r2SCAN run on YNi4 (C2/m) finished: atomic volume = 13.5 Å3/atom
r2SCAN run on Ca4Mg3Ag (P4/mmm, No. 123) finished: optical dielectric constant (real part, 633 nm) = -6.3, imaginary permittivity ε″ at 633 nm = 7.1
r²SCAN+rVV10 run on Hg2RuBr8 (P-1, No. 2) finished: highest spin moment in any atom-centred sphere = 1.29 μ_B
rVV10 run on LuScTe2BrCl (Pmm2, No. 25), under biaxial strain of +3% in the (001) plane (remark: without LO-TO splitting) finished: maximum zone-center phonon frequency (no LO-TO splitting) = 245 cm^-1
r²SCAN+rVV10 run on orthorhombic YAlO3(110) deposited on monoclinic La2Si2O7(001) finished: work of separation (WoS) = 2.02 J/m², shortest nearest-neighbor distance across the interface = 1.94 Å, interface dipole barrier = 0.45 eV
r²SCAN shifted to the HSE06 gap run on Er4(Te4O10)(SO4)4 (P-1, No. 2) finished: refractive index n at 30° from [010] (λ = 589 nm) = 1.74, refractive index for 589 nm light polarised at an angle of 18° to the a-axis = 1.81, index of refraction at 589 nm for light polarized 12° from the c-axis = 1.85
r2SCAN run on YCo2GeB (I4mm, No. 107) finished: reflectance at 450 nm = 42 %, reflectance at 550 nm = 42 %, reflectance at 633 nm = 47 %, reflectance at 650 nm = 49 %
r²SCAN+rVV10 shifted to the HSE06 gap run on BaBiCuTe3 (P21/m, No. 11) finished: calculated absorption edge offset above Eg = 0.63 eV, optical absorption edge at 10 μm⁻¹ (direct transitions only) = 2.30 eV, α_direct at λ = 589 nm = 4.5 per μm, ideal solar cell efficiency η (thickness L = 0.5 μm, direct absorption) = 17.9 %
r2SCAN run on HfNi12Zn2Ga (P4/mmm, No. 123) finished: net spin moment with SOC = 3.80 μB per formula unit
r²SCAN+rVV10 run on BaCa2SbAs (P4mm), 121Sb Mössbauer spectrum finished: Sb Mössbauer isomer shift with respect to InSb = 1.30 mm/s, e²qQ for Sb = 0.05 mm/s, Sb-site Vzz = -0.103 ×10²¹ V/m², asymmetry parameter of the electric field gradient at Sb = 0.00
r2SCAN run on NbB3 (C2/c, No. 15) finished: calculated bandgap = 0.00 eV
rVV10 run on POF (P21) finished: lowest zone-centre optic mode frequency (negative when imaginary) = 58.77 cm^-1
LAK run on HgTe (P3221, No. 154), uniaxial strain ε = -3.6% along [0001] finished: calculated min. direct gap = 1.417 eV [measured: unstrained HgTe (F-43m): band gap 0.0 eV (300 K)]
r2SCAN run on Mg3In5 (Cm, No. 8) finished: plasma energy = 5.16 eV, root-mean-square Fermi velocity = 8.18 ×10⁵ m/s, interconnect figure of merit ρλ = 16.0 ×10⁻¹⁶ Ω m², plasma frequency along the direction where it is lowest = 4.63 eV, highest plasma frequency ωp in any direction = 5.89 eV, figure of merit ρλ along the optimal transport axis = 12.6 ×10⁻¹⁶ Ω m²
r2SCAN run on Pd3Cu3Ga2(010) slab (Pmmm, No. 47) finished: surface energy γ = 1.56 J/m²
r2SCAN run on Pd5Pt5Al2 (C2/m, No. 12) finished: density of states at the Fermi level with spin-orbit coupling = 0.72 per eV per atom
r²SCAN+rVV10 with HSE06 band edges run on F-43m ZnSe(110) on Fd-3m Si(110) finished: valence band discontinuity ΔEv (positive if higher in ZnSe) = -0.97 eV, conduction band discontinuity ΔEc (positive if higher in ZnSe) = 0.26 eV [measured: the interface of Si with ZnSe: valence band offset 1.25 eV (in size), conduction band offset 0.22 eV (in size, amorphous Si on cleaved ZnSe, photoemission)]
r2SCAN run on Ti4W2Al3C3 (C2/c, No. 15) finished: Ti 3d orbital occupancy per atom = 2.9, occupied Ti 3d band centre relative to EF = -2.58 eV, W 5d orbital occupancy per atom = 4.9, occupied W 5d band centre relative to EF = -3.51 eV, Al 3p orbital occupancy per atom = 2.3, occupied Al 3p band centre relative to EF = -3.18 eV
HSE06 run on ordered CuIn0.5Al0.5S2 (I-42m, No. 121), Cu on the In site finished: (1-/2-) level relative to the valence band maximum = 1.16 eV, (1-/2-) level's depth below the conduction band minimum = 0.60 eV
r2SCAN run on V3WCr2 (P4/mmm, No. 123) finished: net magnetization = 0.00 Bohr magnetons per atom
HSE06+BSE run on Li2O (P42/mnm, No. 136), +1.5% strain along the [100] axis, no transverse cell relaxation finished: binding energy of the lowest Q = 0 exciton = 0.729 eV, photon energy of the first optically allowed exciton resonance = 4.365 eV, refractive index at 589 nm including excitonic effects = 1.895 [measured: unstrained Li2O (antifluorite (C1), Fm-3m): refractive index 1.644 (at 589 nm)]
r²SCAN+D4 run on La2ZrS5 (Pnma, No. 62) finished: atomic volume = 21.9 Å3/atom [measured: volume 21.71 Å³/atom (100 K, diffraction)]
r²SCAN+rVV10 run on TiO2-terminated SrTiO3(001) covered by Pb(001) (remark: this method failed a lab check: a work of adhesion's change between two substrates) finished: interfacial cleavage energy = 0.49 J/m², adhesion energy Wad (capped at twice the metal's surface energy) = 0.49 J/m², contact angle = 87 degrees
r2SCAN run on LiAlO2 (I41/amd) finished: conduction-band density-of-states effective mass = 0.46 m₀, CB effective density of states at 300 K = 7.8e+18 cm^-3, E_CB2 − E_CB1 = 3.35 eV, hole eff. mass = 1.6 m₀, hole density-of-states effective mass = 5.6 m₀, effective density of states in the valence band at 300 K = 3.3e+20 cm^-3
r²SCAN+rVV10 run on GeAs4Se7(0001) slab (P-3m1, No. 164), terminated by Se over As, Se and As, from the bulk band edges finished: surface ionization potential = 5.25 eV
Eliashberg theory (on r²SCAN's linear response, with PBEsol's spin-orbit correction) run on CsTi3Bi5 (P6/mmm) finished: γ (r2SCAN, with SOC correction if any) = 16.28 mJ/(mol K²), anisotropic Eliashberg Tc (r2SCAN, with any spin-orbit correction) = 0.7 K, electron-phonon coupling constant λ = 0.45, superconducting critical temperature Tc from the isotropic Eliashberg equations = 0.4 K, clean-limit London penetration depth (r2SCAN, with any spin-orbit correction) = 69 nm, clean-limit coherence length (r2SCAN, with any SOC correction) = 1144 nm
r²SCAN+rVV10 run on Au2SnTe3 (P-3m1) finished: unscreened Drude plasma energy = 4.70 eV, lowest of the three principal unscreened plasma energies = 4.56 eV, lowest plasmon excitation energy = 15.82 eV, plasmonic quality factor −ε1/ε2 at 633 nm = 0.94, absorptance averaged over the solar spectrum in the opaque limit = 25 %, visible light transmittance of a 10 nm film = 19 %
r2SCAN run on MgS2 (Pa-3, No. 205), at a temperature of 300 K finished: phonon frequency below which 50% of the heat is carried for a grain size of 100 nm = 119 cm^-1, phonon frequency below which 90% of the heat is carried for a grain size of 100 nm = 224 cm^-1
r2SCAN run on NiMn2S4 (Fd-3m, No. 227) finished: shear modulus = 40.0 GPa, modulus of elasticity in tension = 102 GPa, Poisson ratio = 0.28, theoretical density = 4.18 g/cm^3, bulk modulus (K) = 77.2 GPa, universal anisotropy index (5G_V/GR + KV/KR − 6) = 0.15
r²SCAN+rVV10 run on YIn2AlS6 (C2/c, No. 15) finished: Y RMS displacement per axis at 298 K = 0.123 Å, In RMS displacement per axis at 298 K = 0.117 Å, Al RMS displacement per axis at 298 K = 0.105 Å, S RMS displacement per axis at 298 K = 0.113 Å
r2SCAN run on La2Cu3AuSn4 (P-4m2, No. 115) finished: La 5d orbital occupancy per atom = 2.2, occupied La 5d band centre relative to EF = -2.32 eV, La 4f orbital occupancy per atom = 0.2, occupied La 4f band centre relative to EF = -1.57 eV, Cu 3d orbital occupancy per atom = 9.7, occupied Cu 3d band centre relative to EF = -3.30 eV
r2SCAN run on Cu5ZnIn2 (P4/mmm) finished: imaginary part of the dielectric constant due to interband transitions at 3 eV = 14, imaginary part of the dielectric constant due to interband transitions at 5 eV = 5.8